First-principles data

[r²SCAN] PrSbO4 [P21/c]: volume = 13.5 Å³/atom
[r²SCAN] cubic NpNi₄Pt [F4̄3m, No. 216]: volume = 13.6 Å³/atom
[r2SCAN+rVV10] monoclinic Cs₂BaPbF₆ [P2₁/c, No. 14]: volume = 22.9 Å³/atom
[r2SCAN+rVV10] orthorhombic Y₆GaSe₄ [Cmcm, No. 63]: volume = 24.9 Å³/atom
[PET-MAD-S 1.6 (machine-learned potential)] monoclinic RbSnS₂F [P2₁/m, No. 11]: volume = 24.2 Å³/atom
[r2SCAN+rVV10] monoclinic RbHgCl₃ [C2/m, No. 12]: volume = 30.4 Å³/atom
[MACE-MPA-0 (a learned potential that was trained on PBE), at its own relaxed structure and not DFT's] orthorhombic VAu₂ [Cmcm, No. 63] (remark: in space group I4/mmm): volume = 16.7 Å³/atom; vs experimental value: volume = 15.93 Å³/atom (diffraction)
[r²SCAN] hexagonal YNiP [P6₃/mmc, No. 194]: volume = 16.9 Å³/atom
[r²SCAN] rhombohedral K₆IrF₁₂ [R3̄, No. 148]: volume = 20.9 Å³/atom
[HSE03] monoclinic La₂Ni₄Sb₂CN [C2/m, No. 12]: volume = 16.5 Å³/atom
[r²SCAN] monoclinic AgCu₂In₅ [Cm, No. 8], -1.6% biaxial strain in the (001) plane: volume = 20.6 Å³/atom
[SevenNet-0 (machine-learned potential)] tetragonal NbRh₂Co [P4/mmm, No. 123]: volume = 14.1 Å³/atom
[PBEsol] In4AlNSb4 [R3m]: volume = 29.4 Å³/atom
[r2SCAN+rVV10] K3PuSb2Te6 [C2/m]: volume = 35.7 Å³/atom
[r²SCAN] trigonal BaYCu₂Ge₂ [P3̄m1, No. 164]: volume = 22.2 Å³/atom
[PBEsol] tetragonal Ag₂HgSiS₄ [I4̄2m, No. 121]: volume = 21.7 Å³/atom